Task: estimate the PBE result for CsCl-type TlI.
Answer: calculated smallest direct gap 1.873 eV
In the lab, TlI (Cmcm) shows a band gap of 2.87 eV (single crystal, 2 K, polarised reflectance).

Task: estimate the PBE result for zinc blende GaP.
Answer: energy of formation -0.42 eV/atom
In the lab, it shows a formation enthalpy of -103 kJ/mol, or -0.535 eV per atom (from red phosphorus, at 298 K, by solution calorimetry in liquid tin).